Calculated properties

NaAuGe in Imm2 / GGA-PBE / volume per atom: 21.0 Å3/atom; vs experimental value: volume 20.09 Å³/atom (diffraction)
Li$_{5}$Co$_{3}$O$_{8}$ in C2/m / r2SCAN+U / volume per atom: 7.9 Å3/atom
TiVC$_{2}$ in P$\bar{4}$m2 / GGA-PBEsol / volume per atom: 11.9 Å3/atom
ordered MnCu$_{2}$Ga$_{0.5}$Al$_{0.5}$ in R$\bar{3}$m / r²SCAN / volume per atom: 12.9 Å3/atom
HfSn$_{2}$N$_{4}$ in Pm / GGA-PBEsol / volume per atom: 16.1 Å3/atom
KAlGe in P4/nmm / WC / volume per atom: 25.2 Å3/atom
GeSi3 in P3m1, -3% biaxial strain in the (0001) plane / PET-OMat-S (machine-learned potential) / volume per atom: 20.1 Å3/atom
Nb in Im$\bar{3}$m, -0.75% biaxial strain parallel to (001) / MACE-MPA-0 (machine-learned potential) / volume per atom: 18.1 Å3/atom; vs experimental value: unstrained Nb (Im-3m): volume 17.98 Å³/atom (diffraction)
ordered NiGe$_{0.25}$Si$_{0.75}$ in P2$_{1}$/m / GGA-PBEsol / volume per atom: 12.1 Å3/atom
ordered LiHg$_{0.5}$Cd$_{0.5}$OBr$_{0.5}$Cl$_{0.5}$ in Pmma / GGA-PBE / volume per atom: 19.1 Å3/atom
ordered In$_{0.75}$Ga$_{0.25}$N in P3m1 / GFN1-xTB (tight binding) / volume per atom: 16.1 Å3/atom
KTcS$_{4}$ in I4$_{1}$/a / r²SCAN / volume per atom: 28.9 Å3/atom
AgBi$_{2}$AuSe$_{4}$ in C2/c / r2SCAN+rVV10 / volume per atom: 25.8 Å3/atom
MgSc2S4 in P-3m1 / r²SCAN / volume per atom: 22.3 Å3/atom; vs experimental value: MgSc2S4 (Fd-3m): volume 21.43 Å³/atom (diffraction)
NaLi$_{2}$AlF$_{6}$ in Pc / r2SCAN+rVV10 / volume per atom: 9.6 Å3/atom
K3CdAsSe in Pmc21 / r²SCAN / volume per atom: 31.4 Å3/atom